Calculated properties

Task: estimate the PBEsol+U result for a neutral potassium vacancy defect (Vac_K) in K2UO4 (I4/mmm, No. 139) (35-site supercell).
Answer: largest spin moment on one atom 0.057 μB

Q: What does PBEsol+U give for Cs2VMnF6 (Fm-3m, No. 225) (keeping the Rb2VMnF6 lattice)?
A: The largest spin moment on one atom is 4.431 μB.

Task: estimate the PBEsol result for Ni2V2O7 (C2/c) (on the lattice of Zn2V2O7).
Answer: largest spin moment on one atom 1.499 μB

Task: estimate the LDA result for VS (Cmcm, No. 63) (keeping the VSe lattice).
Answer: largest spin moment on one atom 2.618 μB

Q: What does HISS give for FeCl2 (P2_1, No. 4) (remark: not the ground state)?
A: The largest spin moment on one atom is 3.712 μB.
In experiments on FeCl2 (rhombohedral, R-3m), the ordered moment is 4.5 μB (for Fe, neutron diffraction).

Task: estimate the PBEsol0 result for InCdTiCl6 (P312, No. 149).
Answer: largest spin moment on one atom 0.886 μB

Task: estimate the PBEsol result for CuFeO2 (P6_3/mmc, No. 194) (++−− spin pattern).
Answer: largest spin moment on one atom 1.016 μB, energy relative to the parallel start 3.991 meV per Fe atom and density of states within about 0.4 eV of the Fermi level 0.628 states/eV per atom
As measured, CuFeO2 (R-3m) has an ordered moment of 4.4 μB (for Fe, by neutron diffraction).

Q: What does r²SCAN give for Tl4MoS4 (P-43m, No. 215) (remark: doubtful)?
A: The largest spin moment on one atom is 1.398 μB.

Task: estimate the PBEsol+SOC result for ErPtO2 (R-3m) (on the lattice of ErNiO2).
Answer: largest spin moment on one atom 2.637 μB and largest orbital moment on one atom, in size 2.891 μB

Task: estimate the TM result for CsVP2S7 (C2, No. 5).
Answer: largest spin moment on one atom 1.763 μB

Task: estimate the r²SCAN result for RbLi2CrO4 (I-42m, No. 121) (ferromagnetic order).
Answer: largest spin moment on one atom 0.969 μB

Q: What does LDA give for MnZnSe2 (P-4m2) (remark: not the ground state)?
A: The largest spin moment on one atom is 4.495 μB.

Q: What does r²SCAN give for Li2MnCl4 (I-42m, No. 121) (biaxially strained by +2.4% in the (001) plane)?
A: The largest spin moment on one atom is 4.277 μB.

Q: What does N12 give for 1T-Li2NiO2?
A: The largest spin moment on one atom is 1.447 μB.

Q: What does PBEsol+U+SOC give for BaMoAsO6 (P312, No. 149)?
A: The largest spin moment on one atom is 0.887 μB and the largest orbital moment on one atom, in size is 0.005 μB.

Task: estimate the PBEsol result for PtMn (P4/mmm, No. 123) (biaxially strained by +2% in the (100) plane).
Answer: largest spin moment on one atom 3.586 μB, energy relative to the unstrained cell 14.17 meV/atom and mean in-plane stress, positive in tension 7.989 GPa
Measurements on unstrained PtMn (P4/mmm) find an ordered moment of 4.3 μB (for Mn, neutron diffraction).

Task: estimate the HISS result for CaNi4O8 (R-3m, No. 166) (uniaxially strained by -1.5% along [0001], zero transverse strain).
Answer: largest spin moment on one atom 1.748 μB, energy relative to the unstrained cell 1.267 meV/atom and uniaxial stress, positive in tension -2.336 GPa

Q: What does MS-PBEl give for ScIn2CrS6 (R3, No. 146)?
A: The largest spin moment on one atom is 2.925 μB.

Task: estimate the PBEsol result for Ag2MnTeO6 (R3, No. 146).
Answer: largest spin moment on one atom 2.662 μB and median energy of the optical transitions 3.346 eV

Task: estimate the r²SCAN result for Rb3MnO4 (I-42m, No. 121) (keeping the K3MnO4 lattice).
Answer: largest spin moment on one atom 1.672 μB

Q: What does r²SCAN give for MnO (P63mc) (on the lattice of CdO)?
A: The largest spin moment on one atom is 4.557 μB.
Experimentally, unstrained MnO (Fm-3m) has an ordered moment of 5 μB (for Mn, neutron diffraction).

Task: estimate the PBEsol+SOC result for CrSbF6 (R-3) (on the lattice of MoSbF6).
Answer: largest spin moment on one atom 2.809 μB and largest orbital moment on one atom, in size 0.045 μB

Q: What does HSE06 give for VInSbF6 (P3, No. 143) (biaxially strained by +1% in the (0001) plane)?
A: The largest spin moment on one atom is 2.695 μB.

Q: What does r²SCAN give for the (10-10) surface of CoPtF6 (R-3) (5.8 Å film)?
A: The largest spin moment on one atom is 2.952 μB.